[r²SCAN+rVV10] orthorhombic LiSbOS (Pca21, No. 29): number of electrons in occupied 3p states per S atom = 4.7, centre of gravity of the occupied S 3p states with respect to the top of the valence band = -2.40 eV
[r2SCAN] BaCa2V2O8 (R-3), at 600 K: κ_lat (a axis) = 1.3 W/(m·K), b-axis lattice thermal conductivity = 1.3 W/(m·K), c-axis phonon thermal conductivity k_ph = 1.6 W/(m·K)
[r2SCAN] trigonal CeLi3Sb2 (P-3m1, No. 164): hull distance = 0.0 meV atom⁻¹, E_coh per atom = 3.30 eV per atom, mass per unit volume = 4.90 g cm⁻³, formation enthalpy with spin-orbit coupling = -0.997 eV per atom
[r2SCAN] rhombohedral IrRh2Y4 (R-3m, No. 166): shear modulus G = 36.3 GPa, Young's modulus (Y) = 96.3 GPa, Poisson's coefficient ν = 0.33, mass per unit volume = 7.93 g cm⁻³, bulk modulus = 93.4 GPa, universal anisotropy = 1.3
[r²SCAN+rVV10 with HSE06 band edges] Pnma Co2Si(100) on I-42m Cu2ZnGeSe4(101) (remark: this method failed a lab check: a barrier's change between two metals on one substrate): n-type SBH = 0.12 eV, p-type SBH = 0.68 eV
[HSE06] cubic Sc2O3 (Ia-3), Al on Sc's site next to a vacancy of Sc (remark: the host may rearrange around Al_Sc–v_Sc(+1); the host may rearrange around v_Sc(+1)): pairing energy ((Al_Sc-v_Sc)^+1 formed from Al_Sc^0 + v_Sc^+1, > 0 is attractive) = 0.57 eV
[r²SCAN+rVV10] triclinic C10H7F3O3 (P-1, No. 2): pressure coefficient of the band gap dE_g/dP = -106 meV/GPa, calculated volumetric deformation potential of the energy gap = 1.35 eV, calculated direct-gap volume deformation potential a_V = 1.33 eV, bulk modulus = 12.7 GPa
[PET-OMAD-S (machine-learned potential)] monoclinic GaSc2N3 (P21/m, No. 11): E_f = -1.43 eV per atom
[r2SCAN] cubic Rh4Cu3CaO12 (Im-3, No. 204): interband imaginary permittivity ε″ at 0.5 eV = 26, interband imaginary permittivity ε″ at 0.75 eV = 9.5, interband imaginary permittivity ε″ at 1 eV = 5.8, interband imaginary permittivity ε″ at 1.25 eV = 5.3, interband imaginary permittivity ε″ at 1.5 eV = 7.8, interband imaginary permittivity ε″ at 2 eV = 8.8
[r²SCAN+U] monoclinic Nb2Fe4O9 (Cc, No. 9): pressure coefficient of the band gap dE_g/dP = -14.0 meV/GPa, calculated volumetric deformation potential of the energy gap = 2.30 eV, calculated direct-gap volume deformation potential a_V = 2.57 eV, d ln μ/d ln V of the magnetic moment μ = 0.09, bulk modulus = 164 GPa [observed: Nb2Fe4O9 (trigonal, corundum-derived, P-3c1): bulk modulus 155 GPa (powder, 300 K, high-pressure XRD equation of state)]
[r2SCAN] monoclinic La2O4 (C2/m, No. 12), (201) surface: γ_surf = 0.83 J m⁻²
[r2SCAN] tetragonal SnNi15Ge4 (P4/mmm, No. 123): E_f = -0.22 eV per atom